When orthorhombic BaCa2MoN4 (No. 61) is calculated with r²SCAN shifted to the HSE06 gap, the refractive index n_a at 589 nm is 2.47, the index of refraction along b at a wavelength of 589 nm is 2.51 and the refractive index n_c at 589 nm is 2.49.
When the SrS(100)/tetragonal GeO2(100) interface is calculated with r²SCAN+rVV10, the work of separation per unit area is 0.755 J/m^2, the minimum interfacial distance is 2.39 angstrom and the potential step due to the interface dipole is -2.98 eV.
When triclinic SrV2(P2O7)2 (No. 2) is calculated with r²SCAN+U shifted to the HSE06 gap, the long-wavelength refractive index is 1.69, the electronic contribution to the dielectric constant is 2.85, the index of refraction n for 589 nm light is 1.71, the long-wavelength Δn is 0.059, the birefringence at 589 nm is 0.068 and the Abbe no. is 41.
When tetragonal Al4Ge3 (No. 115) is calculated with DFT (r2SCAN), the ρ_calc is 4.03 g/cm³, the formation energy ΔE_cp relative to the most competing phases is 18 meV/atom, the E_coh is 3.70 eV per atom and the DOS at the Fermi level is 0.22 per eV per atom.
When the NbP(103)/Sb(0001) interface is calculated with r²SCAN+rVV10, the work of separation per unit area is 0.86 J/m^2, the minimum interfacial distance is 2.67 angstrom and the ΔΦ (film relative to the substrate) is 0.75 eV.
When NiPd3Cu2 (Cmmm) is calculated with DFT-PBEsol, the compression modulus is 191 GPa.
We ran r²SCAN+rVV10 on amorphous Bi50Pb50 oxide (remark: a learned potential made the glass; the cells have voids) and found that its 300 K min. thermal conductivity (Cahill-Pohl) is 0.33 W/mK, its Cahill minimum lattice thermal conductivity κ_min at high temperature is 0.33 W/mK, its compressional wave velocity is 2.15 km/s and its shear sound velocity is 1.17 km/s.
When trigonal WMo2Se2S4 (No. 156) is calculated with r²SCAN+rVV10, the average net Bader charge per W atom is 1.47 e, the average net Bader charge per Mo atom is 1.18 e, the average net Bader charge per Se atom is -0.50 e and the average net Bader charge per S atom is -0.70 e.
When monoclinic Sr2ZnCd3Ge2Si2 (No. 5) is calculated with hybrid DFT (HSE06), the density of states within about 0.2 eV of the Fermi energy is 0.184 states/eV per atom.
We ran DFT (r2SCAN) on monoclinic La3Ni2Au4 (No. 12) and found that its optical reflectivity R at 450 nm is 53 %, its optical reflectivity R at 550 nm is 52 %, its optical reflectivity R at 633 nm is 53 % and its optical reflectivity R at 650 nm is 54 %.
We ran DFT (r2SCAN) on monoclinic NpTaO4 (No. 13) and found that its magnitude of the Np spin magnetic moment with spin-orbit coupling is 3.24 μB.
We ran PET-OMat-S (machine-learned potential) on orthorhombic Sc2YAlN4 (No. 35) and found that its formation energy per atom is -1.6 eV per atom.
When monoclinic Ca2CuSn2 (No. 12) is calculated with DFT (r2SCAN), the density of states at the Fermi level with spin-orbit coupling is 0.31 per eV per atom.
We ran LAK on orthorhombic BaSrIr2 (No. 26) and found that its density of states within about 0.4 eV of the Fermi energy is 0.479 states/eV per atom.
When B1 NbC is calculated with r²SCAN+rVV10, the formation energy per atom is -0.7 eV per atom. When NbC (Fm-3m) is measured, the formation enthalpy is -138 kJ/mol (298 K).
When orthorhombic MgAuIn2 (No. 63) is calculated with DFT (r2SCAN), the free-carrier plasma frequency is 5.84 eV, the square root of the mean-square Fermi velocity is 9.10 ×10⁵ m/s, the ρλ is 14.7 ×10⁻¹⁶ Ω m², the smallest principal plasma frequency is 4.86 eV, the Drude plasma energy (maximum over directions) is 6.53 eV and the ρλ product along the best axis is 12.7 ×10⁻¹⁶ Ω m².
We ran DFT (r2SCAN) on Cs2NbF6 (P-3m1) and found that its band gap pressure coefficient is -9.6 meV/GPa, its calculated band gap volume deformation potential is 0.25 eV, its calculated direct-gap volume deformation potential a_V is 0.11 eV, its volume dependence of the magnetic moment, ∂ln m/∂ln V is 0.03 and its K is 25.6 GPa.
When CoP2O6 (C2/c) is calculated with r²SCAN+U shifted to the HSE06 gap, the E_onset (direct absorption, α = 1/μm) is 5.68 eV, the calculated absorption edge offset above E_g is 0.78 eV, the E_onset (direct absorption, α = 10/μm) is 8.11 eV, the direct absorption coefficient at 589 nm is 0.00 per μm and the ideal solar conversion efficiency of a 0.5 micron thick PV cell without phonon-assisted absorption is 0.0 %.
We ran r²SCAN+rVV10 on CaSn2Te4 (Cmcm) and found that its C11 is 56.8 GPa, its C12 is 23.4 GPa, its C13 is 25.1 GPa, its C22 is 51.3 GPa, its C23 is 27.6 GPa and its C33 is 103 GPa.
We ran DFT (r2SCAN) on monoclinic FeSbSe (No. 14) and found that its C44 is 89.1 GPa, its C55 is 79.4 GPa, its C66 is 105 GPa, its C15 is 9.4 GPa, its C25 is -14.5 GPa and its C35 is -18.6 GPa.
When hexagonal SrBe3O4 (No. 190) is calculated with DFT (r2SCAN), the electron effective mass m_n* (density of states) is 0.51 m_e, the effective density of states in the conduction band at 300 K is 9.1e+18 cm⁻³, the energy separation to the next conduction band is 0.57 eV, the effective hole mass is 2.0 m_e, the hole DOS mass m_dh is 3.3 m_e and the effective density of states in the valence band at 300 K is 1.5e+20 cm⁻³.
When monoclinic GdMnCl6 (No. 5) is calculated with r²SCAN+U+rVV10, the in-plane m_e* is 3.6 m_e, the electron effective mass m_n* (density of states) is 2.5 m_e, the effective density of states in the conduction band at 300 K is 1e+20 cm⁻³, the energy separation to the next conduction band of the same spin is 2.75 eV, the energy separation to the opposite-spin conduction band minimum is 2.68 eV and the effective hole mass is 2.0 m_e.
When monoclinic RuRh5B4 (No. 12) is calculated with DFT (r2SCAN), the mean atoms-in-molecules (AIM) basin volume for Ru is 13.1 Å³, the mean atoms-in-molecules (AIM) basin volume for Rh is 14.2 Å³ and the mean atoms-in-molecules (AIM) basin volume for B is 6.7 Å³.
We ran r²SCAN+rVV10 on orthorhombic Cs3Cu2I5 (No. 62) and found that its electron effective mass m_n* (density of states) is 0.33 m_e, its effective density of states in the conduction band at 300 K is 4.8e+18 cm⁻³, its energy separation to the next conduction band is 0.44 eV, its effective hole mass is 18 m_e, its hole DOS mass m_dh is 9.5 m_e and its effective density of states in the valence band at 300 K is 7.4e+20 cm⁻³.
We ran DFT (r2SCAN) on monoclinic C4H4N8O2 (No. 14) (+2.4% uniaxial strain along [001]) and found that its reciprocal of the direction-averaged inverse hole effective mass is 4.138 m_e.
When the Ti(0001)/Ba3As2O8(0001) interface is calculated with r²SCAN+rVV10 (remark: this method failed a lab check: work of separation), the work of separation per unit area is 0.956 J/m^2.
We ran DFT (r2SCAN) on hexagonal SrZnOTe (No. 186) (+1.5% biaxial strain in the (10-10) plane, other dimensions held) (remark: without LO-TO splitting) and found that its maximum zone-center phonon frequency (no LO-TO splitting) is 574 cm⁻¹.
We ran DFT (r2SCAN) on Fe2AlSi (P4/mmm) and found that its ε″ (interband, 3 eV) is 14 and its ε″ (interband, 5 eV) is 6.8.
When orthorhombic SrB2O4 (No. 60) is calculated with r²SCAN, of the electrons alone, at long wavelengths, the birefringence magnitude is 0.135 and the RI is 1.633. Measurements on it find a refractive index of 1.65 (powder, at 589 nm, middle principal value, grain immersion).
When non-crystalline La0.38Zr0.25Al0.19Hf0.18O0.967N0.498 is calculated with r²SCAN with HSE06's shift (remark: a learned potential made the glass), the calculated optical band gap (Tauc) is 3.532 eV and the real part of the refractive index at 633 nm is 2.246.
When hexagonal Ca6NiCu5As6 (No. 189) is calculated with hybrid DFT (HSE06), the mean atomic volume is 20 Å3/atom.
When CoNi2Pd6 (Fmmm) is calculated with r²SCAN with spin–orbit coupling, the Co orbital magnetic moment (spin quantization axis along a) is 0.083 μB and the Ni orbital magnetic moment (spin quantization axis along a) is 0.075 μB.